Laboratory data

compound	unit cell volume (measured)
Mg2SiO4 (Pnma, 28 atoms per cell, diffraction)	289.6 Å³, or 10.34 Å³ per atom
Er2Fe3Si5 (Sc2Fe3Si5 type, P4/mnc, Z = 4)	585.1 Å³, or 14.63 Å³ per atom
Zr(Al0.75Co0.25)2 (alloy, C14, P63/mmc, Z = 4)	201.3 Å³, or 16.77 Å³ per atom
CsHoS2 (R-3m, hexagonal axes, 12 atoms per cell)	341.6 Å³, or 28.47 Å³ per atom
K2Sn(OH)6 (R-3, hexagonal axes, 45 atoms per cell, single crystal, single-crystal X-ray diffraction)	474.8 Å³, or 10.55 Å³ per atom
MgB2 (AlB2 type, P6/mmm, 3 atoms per cell)	29.01 Å³, or 9.67 Å³ per atom
NaHoGeO4 (Pnma, Z = 4, diffraction)	387.9 Å³, or 13.85 Å³ per atom
CuH2C3SN (Ama2, 64 atoms per cell, 293 K, diffraction)	813.2 Å³, or 12.71 Å³ per atom
C (Fd-3m, 8 atoms per cell, 323 K, diffraction)	45.38 Å³, or 5.67 Å³ per atom
CsOs2O6 (β-pyrochlore, Fd-3m, 72 atoms per cell)	1045 Å³, or 14.52 Å³ per atom
Cu2HgSnSe4 (stannite, I-42m, 16 atoms per cell, 300 K)	387.6 Å³, or 24.22 Å³ per atom
NdAl3(BO3)4 (huntite type, R32, hexagonal axes, Z = 3, single crystal)	552.1 Å³, or 9.20 Å³ per atom
BaGdCuTe3 (Cmcm, 24 atoms per cell, single crystal, 100.15 K, synchrotron single-crystal X-ray diffraction)	737.8 Å³, or 30.74 Å³ per atom
CeCu2Si2 (I4/mmm, 10 atoms per cell, X-ray powder diffraction)	166.6 Å³, or 16.66 Å³ per atom
KEuS2 (R-3m, hexagonal axes, 12 atoms per cell)	317.4 Å³, or 26.45 Å³ per atom
KSrVO4 (Pnma, Z = 4, diffraction)	428.4 Å³, or 15.30 Å³ per atom
CsTeAu (Pmma, Z = 2, diffraction)	237.3 Å³, or 39.55 Å³ per atom
Sc2O3 (Ia-3, Z = 16, diffraction)	944.1 Å³, or 11.80 Å³ per atom
H7C3SN2 (P-1, 52 atoms per cell, 123 K, diffraction)	538 Å³, or 10.35 Å³ per atom
Ti2AlC (P63/mmc, 8 atoms per cell)	110.2 Å³, or 13.77 Å³ per atom
La3Pd4Zn4 (Immm, Z = 2, single crystal, single-crystal X-ray diffraction)	449.4 Å³, or 20.43 Å³ per atom
CuZn (β' (β-brass), CsCl type, Pm-3m, 2 atoms per cell, 298 K)	25.67 Å³, or 12.84 Å³ per atom
C17H10F2O (P-1, Z = 2, 93 K, diffraction)	605.3 Å³, or 10.09 Å³ per atom
Pa (Pa type, I4/mmm, 2 atoms per cell)	50.04 Å³, or 25.02 Å³ per atom